{"compound": "Zr3Re2In", "space_group": "P4/mmm", "method": "r²SCAN", "cell volume per atom [Å3/atom]": 19.3}
{"compound": "Pd3Ba", "space_group": "No. 166", "method": "r²SCAN", "remark": "the magnetic order is undecided", "net magnetic moment μ [μB/atom]": 0.07}
{"compound": "Pd2GdSi", "space_group": "No. 62", "method": "GGA-PBE", "formation enthalpy [eV atom⁻¹]": -0.95}
{"compound": "SnSb4Te7", "space_group": "No. 164", "method": "HSE", "calculated smallest direct band-gap energy E_g,dir [eV]": 0.41}
{"compound": "pyrite-type PtSb2", "space_group": "Pa-3", "method": "r²SCAN", "cell volume per atom [Å3/atom]": 22.9, "measured": "volume 22.28 Å³/atom (diffraction)"}
{"compound": "SiGe", "space_group": "P3m1", "system": "+2% biaxial strain in the (0001) plane", "method": "GFN1-xTB (tight binding)", "total energy per atom referenced to zero strain [meV atom⁻¹]": 8.875, "mean in-plane stress σ_∥ (positive = tensile) [GPa]": 2.970}
{"compound": "Mg6As2BiSb", "space_group": "No. 42", "method": "r²SCAN+rVV10", "remark": "doubtful", "reciprocal of the direction-averaged inverse hole effective mass [mₑ]": 0.397}
{"compound": "silver indium telluride", "space_group": "No. 227", "method": "r²SCAN", "density ρ [g/cm3]": 7.29, "energy relative to competing phases [meV atom⁻¹]": 113, "cohesive energy [eV atom⁻¹]": 2.71, "total DOS at the Fermi energy [per eV per atom]": 0.55, "measured": "AgInTe2 (I-42d): cohesive energy 2.68 eV per atom (heat of atomization); AgInTe2 (chalcopyrite, I-42d): density 6.12 g/cm³ (X-ray)"}
{"compound": "BAl2As3", "space_group": "No. 119", "method": "HSE", "calculated minimum direct band gap [eV]": 1.606}
{"compound": "AlLiSi", "space_group": "No. 216", "method": "PET-OMat-S (machine-learned potential)", "formation enthalpy [eV atom⁻¹]": -0.22}
{"compound": "silver tetrathiophosphate", "space_group": "No. 31", "system": "interstitial H (H_i)", "method": "r²SCAN, against HSE06's band edges", "donor ionisation energy (E_C − E_D) [eV]": 0.83, "interstitial hydrogen acceptor energy E_A − E_V [eV]": 1.42, "depth of the deepest CTL from the closest band edge [eV]": 0.83}
{"compound": "MoB2O6", "space_group": "No. 31", "method": "PET-MAD, quasi-harmonic to first order (on a structure that the potential relaxed and DFT didn't)", "α_L (directional avg., 300 K, ML potential) [ppm/°C]": 33.7, "α_a(300 K) from a machine-learned interatomic potential [ppm/°C]": 72.5, "α_b (300 K, MLIP) [ppm/°C]": 7.9, "thermal expansion coefficient along the c axis at 300 K from a machine-learned potential [ppm/°C]": 20.7}
{"compound": "PbBaBr4", "space_group": "No. 11", "method": "r²SCAN+rVV10", "cell volume per atom [Å3/atom]": 31.9}
{"compound": "PbY3N", "space_group": "No. 221", "method": "GGA-PBEsol", "smallest principal value of the phonon-limited resistivity tensor at 300 K [μΩ cm]": 36.58, "maximum-to-minimum directional resistivity ratio": 1.00, "resistivity due to phonon scattering at 77 K, calculated with Ziman's formula [μΩ cm]": 6.24, "relative temperature coefficient of the electron-phonon resistivity, d(ln ρ)/dT, at 300 K [% per K]": 0.37, "electron momentum relaxation time at 300 K (Drude model) [fs]": 8.2, "plasma frequency (PBEsol) [eV]": 4.03}
{"compound": "MoCu2Se4", "space_group": "No. 121", "method": "r²SCAN, averaged at 300 K", "average hole effective mass [mₑ]": 0.94}
{"compound": "ThGeSb", "space_group": "No. 129", "method": "r²SCAN", "density ρ [g/cm3]": 8.64, "energy relative to competing phases [meV atom⁻¹]": 167, "cohesive energy [eV atom⁻¹]": 4.77, "total DOS at the Fermi energy [per eV per atom]": 0.51}
{"compound": "PbCa3H4", "space_group": "No. 123", "method": "r²SCAN", "density ρ [g/cm3]": 4.00, "cohesive energy [eV atom⁻¹]": 2.98, "total DOS at the Fermi energy [per eV per atom]": 0.07}
{"compound": "CdLi2SiS4", "space_group": "No. 7", "method": "HSEsol", "calculated smallest direct band-gap energy E_g,dir [eV]": 4.47, "density ρ [g/cm3]": 2.88, "energy relative to competing phases [meV atom⁻¹]": -31, "measured": "CdLi2SiS4 (orthorhombic, Pmn21): band gap 3.76 eV, density 2.88 g/cm³ (X-ray density)"}
{"compound": "(C12H8Cl)Cl", "space_group": "No. 4", "method": "r²SCAN+D4", "net magnetic moment μ [μB/atom]": 0.00}
{"compound": "CdHg2Pd5Mg2", "space_group": "No. 123", "method": "a learned potential, quasi-harmonic to first order, on a structure that the potential relaxed and DFT didn't", "α_L (directional avg., 300 K, ML potential) [ppm/°C]": 14.8, "Grüneisen parameter γ at 300 K (MLIP)": 2.25, "constant-volume temperature derivative of pressure at 300 K from a machine-learned force field [MPa/K]": 5.50, "α_a(300 K) from a machine-learned interatomic potential [ppm/°C]": 23.3, "α_b (300 K, MLIP) [ppm/°C]": 23.3, "thermal expansion coefficient along the c axis at 300 K from a machine-learned potential [ppm/°C]": -2.3}
{"compound": "SnGe2Se2Te", "space_group": "No. 156", "system": "(11-20) facet, 8.3 Å film", "method": "MACE-MPA-0 (machine-learned potential)", "surface energy σ [J m⁻²]": 0.20}
{"compound": "niobium iron antimonide half-Heusler", "method": "GGA-PBEsol", "longitudinal sound speed in the polycrystalline material [km s⁻¹]": 5.843, "transverse sound velocity v_t of the polycrystalline aggregate [km s⁻¹]": 3.150, "Debye characteristic temperature from elastic data [K]": 407.1, "measured": "Debye temperature 375 K (polycrystal, calorimetric, C/T vs T² fit below 11 K)"}
{"compound": "InAlO3", "space_group": "R3m", "system": "+1.2% biaxial strain in the (0001) plane", "method": "MACE-MPA-0 (machine-learned potential)", "cell volume per atom [Å3/atom]": 11.4}
{"compound": "rock-salt BaTe", "space_group": "Fm-3m", "method": "r²SCAN+rVV10", "electron DOS mass [mₑ]": 0.96, "minimum directional electron effective mass [mₑ]": 0.38, "maximum directional electron effective mass [mₑ]": 0.38, "energy separation to the next conduction band at the CBM [eV]": 3.10, "valence-band DOS effective mass [mₑ]": 1.60, "effective hole mass m_h* along the direction of smallest mass [mₑ]": 0.64}